r2SCAN predicts that Al9Fe2Ba in P6/mmm, hexagonal has an E_form of -0.27 eV atom⁻¹.

HSE06 predicts that a (010)-oriented surface of alpha-PbO2-type TiO2 (t_film = 11.0 Å) has a theoretical direct band gap of 4.134 eV. In experiments on bulk TiO2 (anatase, I41/amd), the smallest direct gap is 3.5 eV.

r2SCAN+rVV10 gives CrSBr in Pmmn, orthorhombic (at 6 GPa) a maximum local spin moment of 3.013 Bohr magnetons. Experimentally, CrSBr (orthorhombic FeOCl-type, Pmmn) at ambient pressure has an ordered moment of 3.09 μB (for Cr, 1.8 K, neutron powder diffraction).

r2SCAN+rVV10, from the optical spectrum predicts that Li2Sb in Cmcm, orthorhombic has a plasma frequency ωp of the free electrons of 5.03 eV.

r2SCAN gives Ho3InN in Pm-3m (remark: 4f moments left out) a magnetic moment per atom of 0.00 μB per atom.

r2SCAN+D4 predicts that Si3H4N2Cl6 in P1, triclinic has a volumetric mass density of 1.82 g/cm³.

r2SCAN with independent particles and r2SCAN's gap, at long wavelengths predicts that HfHgF6 in R-3, rhombohedral (gap: own, wavelength: 589, thickness: 500) has a n(0) (IPA) of 1.58 and an independent-particle birefringence Δn in the long-wavelength limit of 0.022.

PBE gives CrBa3S5 in I4/mcm, tetragonal a volumetric mass density of 4.20 g/cm³, an E_hull (compound itself excluded from the hull) of 15 meV/atom and a cohesive energy (E_coh) of 4.42 eV atom⁻¹.

r2SCAN predicts that CuPt3NaK in R3m, rhombohedral has a theoretical band gap Eg of 0.00 eV.

r2SCAN+rVV10 predicts that RbBSe3 in P21/c has a volumetric mass density of 4.19 g/cm³, an E_hull (compound itself excluded from the hull) of -9 meV/atom and a cohesive energy (E_coh) of 3.71 eV atom⁻¹.

G0W0 from r2SCAN gives SnKH3 in R3m, rhombohedral (start: r²SCAN) a minimum direct band gap Eg (G0W0 on r2SCAN) of 4.90 eV and an energy difference between the lowest direct and fundamental quasiparticle gaps (G₀W₀, r²SCAN starting point) of 0.40 eV.

r2SCAN+rVV10 gives SrGeI4 in P21/m, monoclinic a V/N of 40.2 Å³/atom.

PBE gives RuTh2Si3 in Fmmm, orthorhombic a magnetic moment per atom of 0.00 μB per atom.

r2SCAN gives lanarkite-type MoPb2O5 a volumetric mass density of 7.01 g/cm³, an E_hull (compound itself excluded from the hull) of -4 meV/atom and a cohesive energy (E_coh) of 4.98 eV atom⁻¹. In experiments on it, the density is 7.1 g/cm³ (single crystal).

PBE predicts that BaLu4In5 in P4/mmm has an E_form of -0.38 eV atom⁻¹.

r2SCAN+U gives Fe3O10S2 in P-1, triclinic an E_form of -1.57 eV atom⁻¹.